Computed values

Co4Mn3Sb [I4/mmm]; r²SCAN; mean Bader charge (Mn) 0.53 e; mean Bader charge (Co) -0.40 e; mean Bader charge (Sb) 0.02 e
SrAgGaSn2 [I-4m2]; r²SCAN; electrons per atom (filled shells, Sn 5s) 1.4; band centre from the Fermi level (filled shells, Sn 5s) -7.91 eV; electrons per atom (filled shells, Sn 5p) 3.2; band centre from the Fermi level (filled shells, Sn 5p) -3.02 eV
N-niobia [C2/m]; r²SCAN (remark: has imaginary modes; without LO-TO splitting); highest zone-center phonon frequency 1016 cm⁻¹ [measured: Nb2O5 (H, P2/m): highest zone-centre phonon = 995 cm⁻¹ (298 K)]
ZnScF5 [C2/c], holes; HSE06 + spin-orbit coupling; highest power factor over relaxation time (300 K) 9.7 ×10¹⁰ W/(m K² s); highest power factor over relaxation time (600 K) 14 ×10¹⁰ W/(m K² s); highest power factor over relaxation time (900 K) 14 ×10¹⁰ W/(m K² s)
Ag2SiSn [P4/mmm]; HSE; calculated band gap 0.00 eV
AgCrTaS4 [Imma]; r²SCAN; elastic constant (C11) 121 GPa; elastic constant (C12) 53.4 GPa; elastic constant (C13) 65.9 GPa; elastic constant (C22) 119 GPa; elastic constant (C23) 77.6 GPa; elastic constant (C33) 112 GPa
CaLi2S4Si [I-42m]; r²SCAN; field gradient Vzz (Li) 0.20 ×10²¹ V/m²; field gradient's asymmetry (Li) 0.00; quadrupole coupling size (Li) 0.193 MHz; highest NQR line (Li) 0.097 MHz; field gradient Vzz (Ca) -0.63 ×10²¹ V/m²; field gradient's asymmetry (Ca) 0.00
sodium tetrathiostannate [P-42_1c], negative charge carriers (e⁻); r²SCAN + spin-orbit coupling; Seebeck coefficient at 900 K (doping 1e+18 per cm³) -512 μV/K; Seebeck coefficient at 900 K (doping 1e+19 per cm³) -316 μV/K; Seebeck coefficient at 900 K (doping 1e+20 per cm³) -142 μV/K; Seebeck coefficient at 900 K (doping 1e+21 per cm³) -43 μV/K
CsCl-type zirconium cobalt; r²SCAN; log moment slope with log volume 1.72; hydrostatic bulk modulus 133 GPa [measured: bulk modulus = 140 GPa (polycrystal, 296 K, ultrasonic)]
ilmenite-type zinc metasilicate [R-3]; HSE; calculated band gap 5.96 eV
GeSi6C [P3m1], +0.5% biaxial strain in the (0001) plane; r²SCAN; lowest optical phonon at the zone centre (negative if imaginary) 73.34 cm⁻¹
Bi2Nb3S6 [P63/mcm]; r²SCAN; rms displacement along one axis at 298 K (Bi) 0.113 Å; rms displacement along one axis at 298 K (Nb) 0.070 Å; rms displacement along one axis at 298 K (S) 0.078 Å